1. Ta₃LiO₈ in C2/c, no. 15, tantalum antisite on the lithium site (Ta_Li), in the growth limit that most favours this defect: r2SCAN with HSE06 band edges (remark: further charges may be stable) ΔEf(q = +4) with the Fermi energy at the VBM -14.94 eV, ΔEf(q = +3) with the Fermi energy at the VBM -10.94 eV, ΔEf(q = +2) with the Fermi energy at the VBM -6.89 eV
2. Ti₂EuCaN₄ in Pmm2, no. 25: r2SCAN+U mean combined spin moment of each Eu atom and the polarization it induces 6.99 μ_B
3. InGa5B2P8 in R3m, on the lattice of InGa5B2As8: DFT (PBEsol) lowest ω_opt(Γ) (< 0 if imaginary) 39.44 1/cm
4. Mo₂BaTl₂O₈ in R3̄m, no. 166: HSE06 hybrid DFT calculated lowest direct bandgap 4.71 eV, calculated band-gap energy (incl. SOC) 4.57 eV, calculated lowest direct bandgap including spin-orbit interaction 4.57 eV
5. AgScSnO4 in I-4: r2SCAN+D3(BJ) calculated minimum direct band gap 1.876 eV
6. Ti₂ThO₆ in C2/m, no. 12: HSE06 hybrid DFT formation energy per atom -3.49 eV/atom [experimental value: formation enthalpy = -3097 kJ/mol (298 K, oxide melt drop solution calorimetry)]
7. Hf4In in Immm: r2SCAN meta-GGA cell volume per atom 22.2 A^3/atom
8. CoHoCsSe₃ in Cmcm, no. 63: r2SCAN+rVV10 absolute value of eQV_zz/h at the cobalt nucleus 13.4 MHz, Co NQR frequency ν_NQR (highest line) 2.59 MHz
9. Ga₇BN₈ in Cm, no. 8, hydrogen interstitial (Hᵢ): r2SCAN with HSE06 band edges (+/−) thermodynamic transition level above the valence band edge 2.63 eV, (+/−) thermodynamic transition level below the conduction band edge 0.77 eV
10. InZnF₆ in R3̄, no. 148: HSE06 hybrid DFT calculated lowest direct bandgap 1.15 eV
11. tetragonal AlInP₂ (112) [zincblende (110)] on a trigonal SrZn₂As₂ (101̄1) substrate: r2SCAN+rVV10 with HSE06 band edges barrier height for holes going from the film to the substrate -0.90 eV, barrier height for electrons going from the substrate to the film 0.20 eV
12. BiAmO3 in C2/m: r2SCAN meta-GGA energy above hull (E_hull) 50 meV per atom, cohesion energy 4.86 eV/atom, theoretical density 9.79 g cm⁻³, formation energy E_f calculated with spin–orbit coupling (SOC) -2.199 eV/atom